{"formula": "BiThO2(IO4)", "sg": "Pc, #7", "xc": "HSE06 hybrid DFT", "theoretical smallest direct gap [eV]": 3.55, "theoretical band gap with SOC [eV]": 2.70}
{"formula": "ZrOS", "sg": "R-3m, #166", "xc": "r2SCAN meta-GGA", "magnetization M [Bohr magnetons per atom]": 0.00}
{"formula": "GeVCSn", "sg": "P-4m2, #115", "case": "using the GeSiCSn cell parameters", "xc": "DFT-LDA", "magnetization M [Bohr magnetons per atom]": 0.00}
{"formula": "gamma-CuI", "xc": "GFN1-xTB (tight binding)", "cell volume per atom [A^3/atom]": 29.7, "measured": "volume = 27.74 Å³/atom (diffraction)"}